formula & method & conventional cell volume [Å³] \\
\hline
C10H3Br2Cl2IN2 (P1, Z = 2, 110 K, diffraction) & experiment & 668.3 \\
SrZnF4 (scheelite, I41/a, Z = 4) & experiment & 344.6 \\
CuGaTe2 (I-42d, Z = 4) & experiment & 427 \\
Cr5Ge3 (Cr5Si3 type, I4/mcm, 32 atoms per cell) & experiment & 423.5 \\
BeO (P63mc, Z = 2, diffraction) & experiment & 27.61 \\
Cs2GeF6 (Fm-3m, 36 atoms per cell, diffraction) & experiment & 726.6 \\
GeTe (cubic, Fm-3m, 8 atoms per cell) & experiment & 218.2 \\
U6Ni (I4/mcm, 28 atoms per cell, single crystal, single-crystal diffraction) & experiment & 556 \\